Calculated properties

When cubic C1 Pr1 Rh3 (Pm-3m) is calculated with r²SCAN + spin-orbit coupling (remark: The undoped crystal's own electrons and holes change the coefficient by 10 μV/K or more up to 10²¹ per cm³ at 300 K, up to 10²¹ at 600 K and up to 10²¹ at 900 K, and the second set's often at heavier doping and lower temperature too. Those values, of which some even have their sign reversed, hang on the overlap, and on giving electrons and holes the same relaxation time. r2SCAN can close a real gap. In the DFT code and without spin-orbit coupling, HSE06 gives these bands no gap), the intrinsic Seebeck coefficient at 300 K is -6 uV/K, the intrinsic Seebeck coefficient at 600 K is -11 uV/K and the intrinsic Seebeck coefficient at 900 K is -13 uV/K.
When cubic Cd1 S4 Zn3 (P-43m) is calculated with G0W0 with spin-orbit coupling, the theoretical band gap E_g is 3.24 eV. When Cd0.25Zn0.75S (alloy, P63mc) is measured, the band gap is 3.2 eV (film, optical absorption).